Values from experiment

[lab-measured] Al2Au (Fm-3m, 12 atoms per cell, 287 K, specimen composition Al1.95Au, X-ray diffraction): unit-cell volume = 215.6 Å³
[lab-measured] C16H8Cl2N6NiO4 (P-1, Z = 1, 298 K, diffraction): unit-cell volume = 394.5 Å³
[lab-measured] Th (alpha, fcc, Cu type, Fm-3m, 4 atoms per cell, 298 K, van Arkel-de Boer metal): unit-cell volume = 131.5 Å³
[lab-measured] Li2Te (cF12, Fm-3m, 12 atoms per cell): unit-cell volume = 275.9 Å³
[lab-measured] Pr2W2O9 (P21/c, Z = 4, diffraction): unit-cell volume = 673.4 Å³
[lab-measured] Na2SeO3 (P21/c, Z = 4, 293 K, diffraction): unit-cell volume = 336.6 Å³
[lab-measured] CoRh2S4 (spinel, Fd-3m, Z = 8): unit-cell volume = 924 Å³
[lab-measured] VFeSb (F-43m, 12 atoms per cell, polycrystal, 300 K, powder XRD): unit-cell volume = 197.7 Å³